compound	space group	system	measured	functional	remark	result
rucklidgeite (PbBi2Te4)	-	positive charge carriers (holes)	-	HSE06 with spin–orbit coupling	-	largest ratio of power factor to scattering time at 300 K 18 ×10¹⁰ W/(m K² s); largest ratio of power factor to scattering time at 600 K 37 ×10¹⁰ W/(m K² s)
Y-V-Ir compound YV2Ir2	I4/mmm, tetragonal	-	-	DFT-r2SCAN	-	V_zz(Y) 2.64 ×10²¹ V/m²; quadrupole asymmetry parameter for yttrium 0.00; V_zz(V) 1.41 ×10²¹ V/m²; quadrupole asymmetry parameter for vanadium 0.00; magnitude of the V quadrupole coupling constant 1.78 MHz; frequency of the uppermost V NQR line 0.381 MHz
CrI2Br	C2/m	-	-	r2SCAN+U+rVV10	-	energy above hull (E_hull) 9 meV/atom; crystallographic density D_x 4.94 g/cc; formation energy with SOC -0.691 eV/atom
niobium sulfide (NbS)	P-6m2, hexagonal	-	-	DFT-r2SCAN	-	crystallographic density D_x 6.64 g/cc; decomposition energy ΔE_d (compound minus competing phases) 83 meV/atom; cohesive energy per atom 5.76 eV/atom; total DOS at the Fermi energy 0.63 per eV per atom
sodium lanthanum tungsten oxide (NaLa2WO6)	P21/c, monoclinic	-	-	r2SCAN+U	-	electron m* (∥ b) 3.2 m_e; electron effective mass at 23° from the normal to the bc plane 11 m_e; electron effective mass along a direction 4° from [10−1] 24 m_e
cubic SrO(100)/orthorhombic GeSe(001)	-	-	-	r2SCAN+rVV10	-	ideal work of separation (W_sep) 0.79 J/m²; shortest interatomic distance across the interface 1.87 angstrom; interface dipole potential -2.32 eV
La-Cu-Ga compound La2Cu3Ga	Imm2, orthorhombic	-	-	DFT-r2SCAN	-	abs. cross section per particle volume (small sphere in water, 400–700 nm) 26 μm²/μm³; abs. cross section per particle volume (small sphere in water, 700–1350 nm) 4.8 μm²/μm³
cesium silver fluoride (Cs2AgF4)	Cmce, orthorhombic	-	saturation moment per atom = 0.1286 μB (saturation magnetization)	PBE+D3	in its own antiferromagnetic order	magnetization M 0.00 μ_B/atom
Sc-Co-Al compound Sc2Co3Al	R-3m, rhombohedral	-	-	PBEsol+DMFT	-	largest local d moment surviving at long times in the paramagnet 0.260 μ_B; maximum equal-time d-shell moment 1.433 μ_B; quasiparticle mass renormalization 1.378
strontium bismuth tantalum oxide (SrBi2Ta2O9)	Aea2, orthorhombic	-	SrBi2Ta2O9 (orthorhombic layered perovskite, Cmc21): density = 8.785 g/cm³ (theoretical density from lattice constants)	DFT-r2SCAN	-	energy above hull (E_hull) 5 meV/atom; cohesive energy per atom 6.01 eV/atom; crystallographic density D_x 8.61 g/cc; formation energy with SOC -2.528 eV/atom
Fe6CoPtNi4	Amm2	-	-	DFT-r2SCAN	-	density of states within about 0.4 eV of the Fermi energy 0.692 states/eV per atom; spin polarisation in the vicinity of the Fermi level -61.39 %; largest on-site spin moment 3.079 μ_B
Mn-Cu-Al compound MnCu3Al4	P4/mmm, tetragonal	(110)-oriented surface, 10.3 Å film	-	DFT-HSE06	doubtful	density of states within about 0.2 eV of the Fermi energy 0.198 states/eV per atom
half-Heusler TiPtGe	F-43m, cubic	+2.4% biaxial strain in the (110) plane	-	DFT-HSE06	-	calculated E_gap 1.38 eV
ordered Mg0.5Zn0.5Se	Pmc21, orthorhombic	Al_{Mg}	-	DD-RSH-CAM	-	charge-state transition level (+/0) referenced to the VBM 3.76 eV; charge-state transition level (+/0) under the CBM 0.04 eV; charge-state transition level (0/−) referenced to the VBM 3.79 eV; charge-state transition level (0/−) under the CBM 0.01 eV
YCu6Ga6	Immm	-	-	DFT-r2SCAN	-	⟨V_Bader⟩(Y) 15.0 Å³; ⟨V_Bader⟩(Cu) 13.1 Å³; ⟨V_Bader⟩(Ga) 15.4 Å³
C20H28N2O10	P-1	-	-	r2SCAN+rVV10	-	Bader partial charge averaged over C sites 0.36 e; Bader partial charge averaged over H sites 0.28 e; Bader partial charge averaged over O sites -1.25 e; Bader partial charge averaged over N sites -1.33 e
NaMoSbO5	P21/c, monoclinic	-	-	DFT-r2SCAN	-	shear modulus 19.5 GPa; modulus of elasticity 50.6 GPa; Poisson ratio (ν) 0.30; crystallographic density D_x 4.15 g/cc; bulk modulus 40.6 GPa; universal elastic anisotropy (A_U) 0.87
strontium lead titanium oxide (Sr2PbTiO6)	P4mm, tetragonal	-	-	DFT-PBEsol	-	formation energy per atom -2.47 eV/atom
nickel manganese oxide (Ni2Mn3O8)	Pmn21, orthorhombic	-	-	r2SCAN+U	-	energy above hull (E_hull) 35 meV/atom; crystallographic density D_x 5.25 g/cc
Ti2V3Al2	C2/m	-	-	DFT-r2SCAN	-	titanium 3d occupation number per atom 2.9; E_F-referenced center of mass of the occupied Ti 3d partial DOS -1.62 eV; vanadium 3d occupation number per atom 3.9; E_F-referenced center of mass of the occupied V 3d partial DOS -1.74 eV; aluminum 3p occupation number per atom 2.6; E_F-referenced center of mass of the occupied Al 3p partial DOS -2.90 eV
RhF3	R-3c	-	-	r2SCAN with spin–orbit coupling	The undoped crystal's own electrons and holes change the coefficient by 10 μV/K or more up to 10¹⁸ per cm³ at 900 K, and the second set's often at heavier doping and lower temperature too. Those values hang on the gap, and on giving electrons and holes the same relaxation time. r2SCAN usually makes a gap too narrow. HSE06 gives these bands a gap of 3.12 eV	thermopower of the undoped material at 900 K assuming DOS-proportional scattering -214 μV K⁻¹
copper zinc chromium telluride (CuZnCr4Te8)	F-43m, cubic	-	-	r2SCAN with spin–orbit coupling	-	orbital magnetic moment of copper with spins along the a axis 0.003 μ_B; orbital magnetic moment of chromium with spins along the a axis 0.013 μ_B
Mg-Rh compound Mg2Rh	Cmcm, orthorhombic	neutral O_{i}, 36-atom cell	-	DFT-r2SCAN	-	maximum atomic displacement in the host lattice 0.275 angstrom
MgSe/Hg0.6875Zn0.3125S0.75Se0.25 on InP(001)	-	-	-	HSE06 with spin–orbit coupling	-	barrier height for electrons going from the first layer to the second layer -1.869 eV; barrier height for holes going from the first layer to the second layer -0.842 eV; calculated bandgap of the first layer 3.524 eV; calculated bandgap of the second layer 0.814 eV
calcium iridium aluminum germanide (Ca3IrAl3Ge2)	P-62m, hexagonal	-	-	DFT-r2SCAN	-	resistivity–mean free path product along the worst axis 20.8 ×10⁻¹⁶ Ω m²
Sr-Cu-Ag compound Sr6CuAg	P-31c, trigonal	-	-	DFT-r2SCAN	-	unscreened plasma frequency ω_p from the r²SCAN functional 1.84 eV; electrical resistivity of a square nanowire 8 nm wide at 300 K (r2SCAN) 128.2 micro-ohm cm; phonon contribution to the resistivity at 77 K (Ziman formula, r2SCAN meta-GGA) 14.87 micro-ohm cm; τ_Drude(300 K) 22.6 fs; temperature coefficient of resistivity (TCR) due to electron-phonon scattering at 300 K, calculated with r2SCAN 0.338 % per K; ratio of the largest to the smallest principal resistivity calculated with r2SCAN 1.04
InGa4BAs6	P3m1	-	-	DFT-r2SCAN	-	crystallographic density D_x 5.328 g/cc; average nearest-neighbor distance ⟨d_NN⟩ 2.379 angstrom; unit-cell parameter a 3.964 angstrom; length of lattice vector c 19.56 angstrom; mean distance between the As site and its first-shell neighbors 2.436 angstrom
platinum titanium nitride (Pt2Ti4N3)	P-3m1, trigonal	-	-	DFT-r2SCAN	-	crystallographic density D_x 9.97 g/cc; cohesive energy per atom 6.47 eV/atom; total DOS at the Fermi energy 0.369 per eV per atom
ordered Hf0.5Zr0.5Al3	P4/mmm, tetragonal	(001)-oriented surface	-	DFT-PBEsol	-	surface energy γ 1.90 J/m²
LaSH	P-6m2, hexagonal	at 6 GPa	-	DFT-HSE06	-	CBM effective mass 0.33 m_e
lanthanum silver selenide (LaAg5Se4)	Immm, orthorhombic	-	-	DFT-r2SCAN	-	density of electronic states at ε_F 0.003 per eV per atom
K8CaTe6	I-42m	-	-	r2SCAN+rVV10	-	abs. cross section per particle volume (small sphere in water, 400–700 nm) 0.56 μm²/μm³; abs. cross section per particle volume (small sphere in water, 700–1350 nm) 15 μm²/μm³